Within DFT-PBEsol, Sr2CaInC [P4/mmm] is found to have a lowest ω_opt(Γ) (< 0 if imaginary) of 52.25 cm^-1.

A magnesium–silicon defect pair (Mg_B–Si_B) in c-BN was studied in hybrid DFT (HSE06), where its Eb (positive means attraction) for EF at the VBM equals 0.24 eV, its Eb (positive means attraction) for EF at midgap equals 0.78 eV, its Eb (positive means attraction) for EF at the CBM equals 0.65 eV and its Eb (positive means attraction) for neutral pair from neutral constituents equals 5.92 eV.

Within DFT (r2SCAN), LaGdZn₂As₂O₂ [P4mm] is found to have a hull distance of 6 meV atom⁻¹, an atomization energy per atom of 4.83 eV/atom and a density of 6.90 g/cm^3.

Within DFT (r2SCAN), Sr₂BiVO₆ [Cmc2₁] is found to have a one-dimensional rms displacement of Sr atoms at 0 K of 0.042 angstrom, a one-dimensional rms displacement of Bi atoms at 0 K of 0.032 angstrom, a one-dimensional rms displacement of V atoms at 0 K of 0.041 angstrom and a one-dimensional rms displacement of O atoms at 0 K of 0.064 angstrom.

Within DFT (r2SCAN), FeRuPt₁₄ [Amm2] is found to have a V/N of 15 Å³/atom.

Ir-193 Moessbauer spectrometry of IrGeAs [P2₁/c] was studied in DFT (r2SCAN), where its Ir isomer shift relative to Ir metal equals -0.39 mm/s.

Within r²SCAN+rVV10, amorphous Al62Y25Sr13 oxide (remark: a learned potential made the glass) is found to have a density of 3.850 g/cm^3, a Young's modulus of elasticity of 109 GPa, a mean cationic coordination number ⟨CN⟩ of 5.18, an average bond length of 2.089 angstrom and a formation energy per atom of -3.40 eV/atom.

BaCdO₂ [R-3m] was studied in hybrid DFT (HSE06), where its calculated bandgap energy equals 3.0 eV.

chalcopyrite CdGeP₂ was studied in LAK, where its formation energy from the elements equals -0.2 eV/atom. As measured, CdGeP2 (I-42d) has a formation enthalpy of -97.2 kJ/mol.

WHfMoO₆ [P312] was studied in DFT (r2SCAN), where its magnetization M equals 0.2 μ_B/atom.

RaLaCuS₃ [Cmcm] was studied in r²SCAN+rVV10, where its m*h,a equals 1.1 mₑ, its hole effective mass along b equals 2.0 mₑ and its m*h,∥c equals 2.5 mₑ.

Within r²SCAN+rVV10 with HSE06 band edges, Te vacancy in Ga2Te5 [I4/m] (site 2a at 0 0 0, in the growth that favours it most) is found to have a defect formation energy with EF halfway between the VBM and CBM of 1.02 eV.

Within r²SCAN with hybrid band edges, a 4H-SiC channel with an a-Hf₀.₅Y₀.₅O₁.₀₇N₀.₄₆ dielectric (remark: a learned potential made the glass) is found to have a VBO (barrier for holes) of 0.947 eV.

Within MACE-MPA-0 (machine-learned potential), Sr₂TlIO₆ [R3] is found to have a shear modulus (VRH average) of 24.20 GPa, a modulus of elasticity (Hill average) of 65.10 GPa, a stiffness matrix element C11 of 122.8 GPa, a stiffness matrix element C12 of 71.31 GPa, a stiffness matrix element C13 of 50.96 GPa and a stiffness matrix element C33 of 73.33 GPa.

Within DFT (r2SCAN), Ba7AgAu4 [Cm] is found to have a V/N of 41 Å³/atom.

Rb₂CeAg₂S₄ [C2/m] was studied in r²SCAN+rVV10, where its hole effective mass along b equals 0.56 mₑ and its m*h,a equals 7.8 mₑ.

AgP₃Se₆ [C2] was studied in HSE06+SOC, where its undoped electrical conductivity over relaxation time at 900 K equals 0.0011 ×10¹⁸ per Ω m s.

1L-MgCl₂/1L-HfS₃ was studied in r²SCAN+rVV10 with HSE06 band edges (remark: this method failed a lab check: barrier for holes), where its valence band offset Ev(HfS₃) − Ev(MgCl₂) equals 2.63 eV.

Within r²SCAN+U shifted to the HSE06 gap, MnCrO₄ [Cmcm] is found to have a calculated optical absorption onset relative to Eg of 0.06 eV, a direct absorption onset at α = 10 μm⁻¹ of 2.00 eV, a direct-transition absorption coefficient α(589 nm) of 14 per μm and an ideal solar conversion efficiency of a 0.5 micron thick PV cell without phonon-assisted absorption of 30.1 %.

Sr₂Rh₂Ga₃ [C2/m] was studied in DFT (r2SCAN), where its strontium 4d density of states at the Fermi energy per eV per strontium atom equals 0.28, its rhodium 4d density of states at the Fermi energy per eV per rhodium atom equals 0.35, its gallium 4s density of states at the Fermi energy per eV per gallium atom equals 0.038 and its gallium 4p density of states at the Fermi energy per eV per gallium atom equals 0.36.

Within DFT (LDA), ZrSn3S7Te [P3m1] (on the lattice of TiSn3S7Te) is found to have a D(E) averaged from about 0.4 eV below to about 0.4 eV above EF of 0.185 states/eV per atom.

NaZnAs [P4/nmm] was studied in r²SCAN+SOC, where its r2SCAN Eg w/ SOC equals 0.85 eV.

Within HSE06+D3, Ruddlesden-Popper Sr₂TiO₄ is found to have an εs of 42. In the lab, it shows a static permittivity of 39.41 (tetragonal Ruddlesden-Popper n=1, ceramic, Hakki-Coleman dielectric resonator).

SmMnB₄ [Pbam] was studied in DFT (r2SCAN), where its modulus of rigidity equals 181 GPa, its Young's modulus of elasticity equals 405 GPa, its Poisson's ratio equals 0.12, its density equals 6.77 g/cm^3, its bulk modulus B equals 176 GPa and its universal anisotropic index equals 0.16.